With r2SCAN meta-GGA, we obtain for hexagonal WSi₂ a S_298.15 of 66.24 J/(mol K). Experiment gives WSi2 (I4/mmm) a standard entropy of 63 J/(mol K) (single crystal).
Calculations on Ca₂BiI in R3̄m with PET-OMAD-S (machine-learned potential) yield a S_298.15 of 190.24 J/(mol K).
With PET-OMAD-S (machine-learned potential), we obtain for ScAgSe₂ in P3̄m1 a S_298.15 of 162.16 J/(mol K).
Calculations on TaZrB₄ in P6/mmm with PET-OMAD-S (machine-learned potential) yield a S_298.15 of 85.92 J/(mol K).
With PET-OMAD-S (machine-learned potential), we obtain for 4H-SiC (at a pressure of 7.5 GPa) a S_298.15 of 16.836 J/(mol K). Experimentally, SiC (6-layer polytype, P63mc) at ambient pressure has a standard entropy of 16.5 J/(mol K) (298.15 K, evaluated compilation).
Calculations on CaMg2Sb2 in P-3m1 (at 2 GPa) with DFT (PBEsol) yield a S_298.15 of 173.05 J/(mol K).
With DFT (PBEsol), we obtain for BaSr2Te3 in P-3m1 a S_298.15 of 284.40 J/(mol K).
Calculations on V₂Ru in I4/mmm with r2SCAN meta-GGA yield a S_298.15 of 75.24 J/(mol K).
With DFT (PBEsol), we obtain for BaSb in P6̄m2 a S_298.15 of 99.26 J/(mol K).
With PET-OMAD-S (machine-learned potential), we obtain for Ga₂NAs in R3m a S_298.15 of 106.84 J/(mol K).
Calculations on RuRh in P6̄m2 with DFT (PBEsol) yield a S_298.15 of 58.64 J/(mol K).
Calculations on cooperite (PtS) with PET-OMAD-S (machine-learned potential) yield a S_298.15 of 59.38 J/(mol K). Measurements on PtS (P42/mmc) find a standard entropy of 55.1 J/(mol K) (298 K).
Calculations on InAl₂SbAs₂ in P3m1 with PET-OMAD-S (machine-learned potential) yield a S_298.15 of 203.16 J/(mol K).
Calculations on MgBe₂N₂ in P3̄m1 with r2SCAN meta-GGA yield a S_298.15 of 42.055 J/(mol K).
With DFT (PBEsol), we obtain for SrAgO₂ in P4/mmm a S_298.15 of 117.32 J/(mol K).
Calculations on LaAg₂Al₃ in P6/mmm with DFT (PBEsol) yield a S_298.15 of 205.98 J/(mol K).